- wurtzite CdSe (space group P6_3mc, hexagonal), ε_[11-20] = -1.5%, uniaxial: PBEsol theoretical band gap 0.49 eV [observed: unstrained CdSe (hexagonal, P63mc): band gap = 1.75 eV]
- SnGe3Se4 (space group Pm): HSE06 theoretical band gap 1.19 eV
- EuCsAsS3 (space group P2_1/c, monoclinic): HSE06 theoretical band gap 2.08 eV [observed: band gap = 2.0 eV]
- NaBrCl3 (space group P1, triclinic): HSE06 theoretical band gap 3.31 eV
- Os2Sn6CaF6 (space group Fm-3m, cubic): r2SCAN theoretical band gap 1.94 eV
- CClSb (space group I4mm, tetragonal), 1.5 GPa: rVV10 theoretical band gap 1.30 eV
- WTa2O6 (space group P4_2/mnm, tetragonal): HSE06 theoretical band gap 0.99 eV
- MoSc2O6 (space group P4_2/mnm, tetragonal): HSE06 theoretical band gap 3.10 eV